Computed values

crystal, space group, case, measured, functional, remark, result
BiMg8Sc15O32, R-3m, no spin, -, r2SCAN0, -, crystallographic density D_x 3.92 g/cm^3
NbRh2, Fd-3m, -, -, r2SCAN, -, formation energy -0.2 eV/atom
ordered Ba2.5Sr0.5Au2, "C2/m, #12", -, -, r2SCAN, "metallic, and in good metals electrons carry most of the heat", B/G 2.11; longitudinal wave speed c_L 2.30 km/s; transverse sound velocity 1.24 km/s; mean sound speed 1.38 km/s; θ_Debye 117 K; minimum lattice thermal conductivity 0.22 W m⁻¹ K⁻¹
BaAgGa2Ge (barium silver gallium germanide), "Imm2, #44", -, -, r2SCAN, -, formation energy -0.4 eV/atom
Hf-Ag compound HfAg2, "I4/mmm, #139", -, -, r2SCAN, -, real part of the dielectric constant at a wavelength of 633 nm 3.5; imaginary permittivity ε″ at 633 nm 23
RbNaMgO2 (rubidium sodium magnesium oxide), "C2/c, #15", ε_biax = -1.5% in the (001) plane, -, PBEsol, -, strain energy E_s 2.171 meV per atom; mean in-plane stress (negative in compression) -1.486 GPa
Ba-Au-Ga compound Ba8AuGa2, "C2/m, #12", -, -, r2SCAN, -, K_0 15 GPa
tetragonal perovskite potassium trifluoromanganate, "I4/mcm, #140", uniaxial strain ε = +3% along [001], -, PBEsol+DMFT, not the ground state, largest paramagnetic-state d-shell local moment at long times 4.914 μB; largest instantaneous d-shell moment m_inst 4.922 μB
RbNaCdF6 (rubidium sodium cadmium fluoride), "P312, #149", -, -, PET-MAD-S 1.6 (machine-learned potential), -, V/N 19 Å³ per atom
bertrandite (Be4Si2O7(OH)2), -, -, "a = 8.713, b = 15.268, c = 4.568 Å (diffraction, on the paper's own axes)", BLYP, -, a-axis length 8.849 Å; b-axis length 15.624 Å; c lattice constant 4.653 Å
Pm-3m YAg(100) on Fd-3m ZnCr2O4(100), -, -, -, r2SCAN+rVV10, this method failed a lab check: work of separation, work of interfacial separation 3.98 J/m²
C13H14N2O3, "P-1, #2", -, -, r2SCAN+rVV10, -, E_hull 220 meV per atom; energy of cohesion 4.92 eV/atom; crystallographic density D_x 1.43 g/cm^3
V4C2GaSn, "P-6m2, #187", -, -, PBEsol, -, calculated E_g 0.0 eV
SrCu2GeSe4, Ama2, -, "density 5.279 g/cm³ (orthorhombic, single crystal, from X-ray cell)", r2SCAN+rVV10, -, crystallographic density D_x 5.34 g/cm^3; energy relative to competing phases 13 meV per atom; energy of cohesion 3.94 eV/atom
potassium amidosulfate (KNH2SO3), "Pbcm, #57", -, -, r2SCAN, -, shortest N–H bond length 1.02 Å; shortest S–O bond length 1.46 Å; shortest K–O bond length 2.73 Å
Hf2TaC2N, "P3m1, #156", "neutral N on the C site (N_C) (next to 3 Hf and 3 Ta), cell size N_atoms = 54", -, r2SCAN, -, mean radial displacement of the defect's first coordination shell (positive outward) 0.052 Å; maximum displacement of a host atom from its unrelaxed position 0.092 Å
Tl3Ac2BiS6, C2/m, -, -, r2SCAN+rVV10, -, avg. Bader charge (Tl) 0.59 e; avg. Bader charge (Bi) 1.36 e; avg. Bader charge (Ac) 2.05 e; avg. Bader charge (S) -1.21 e
SrCuPuSe3, Cmcm, -, -, r2SCAN+rVV10, -, electron effective mass for density of states calculations 6.2 m_e; N_c at 300 K 3.9e+20 per cm³; energy of the next same-spin conduction band above the lowest conduction band 0.00 eV; energy separation to the opposite-spin conduction band minimum 0.70 eV; hole effective mass m_h* 0.95 m_e; m_dh* 0.78 m_e
indium sesquiselenide (In2Se3), "Cc, #9", "Fe at the In position (Fe_In), at (0.03, 0.26, 0.5), Wyckoff 4a", -, HSE06, -, acceptor ionization energy (-/0) 0.79 eV; charge-state transition level (-/0) under the CBM 0.69 eV
TaWSi (tantalum tungsten silicide), "Pnma, #62", -, -, r2SCAN, -, "bare conduction-electron plasma energy E_p 4.16 eV; minimum principal-axis bare plasma energy ħω_p,min 3.59 eV; lowest plasmon energy 22.28 eV; α_s (opaque sample) 41 %; visible light transmission (VLT) through a 10 nm film 22 %; spectral extent of optical hyperbolicity 0.00 eV"
CsRbTeSe, "P3m1, #156", -, -, HSE06, -, calculated lowest direct bandgap 1.931 eV; direction-averaged hole mass m_h (harmonic mean) 1.893 m_e
Sc-Hf-Ga compound Sc5HfGa3, "P6_3/mcm, #193", -, -, r2SCAN, -, V/N 20 Å³ per atom
Na3TaSe4, I-42m, -, -, r2SCAN, -, V/N 32 Å³ per atom
Ba2FeReO6 (barium iron rhenium oxide), "I4/mmm, #139", -, saturation moment per atom 0.3 μB (high-field magnetization), r2SCAN+U, -, μ_0M_s 0.26 T; degree of spin polarisation at the Fermi energy -100 %